C11: calculated and measured

berlinite (AlPO4) (P3121): measured: 67 GPa (berlinite, single crystal, approximately constant field); 64 GPa (experiment quoted from Chang); 69.3 GPa (berlinite, single crystal) | calculated: r2SCAN 67.7 GPa
gray Se: measured: 19.8 GPa (at room temperature, on a single crystal); 18.7 GPa (hexagonal, single crystal, 300 K) | calculated: r2SCAN 13.45 GPa; LDA 53.23 GPa; PBEsol 37.27 GPa
hcp Lu: measured: 86.23 GPa (hcp, single crystal, 300 K, adiabatic); 86.2 GPa (295 K, measured values compiled by Hearmon); 88.96 GPa (hcp, single crystal, 147.4 K) | calculated: LDA 106 GPa; PBE0 103 GPa; PBEsol 99.53 GPa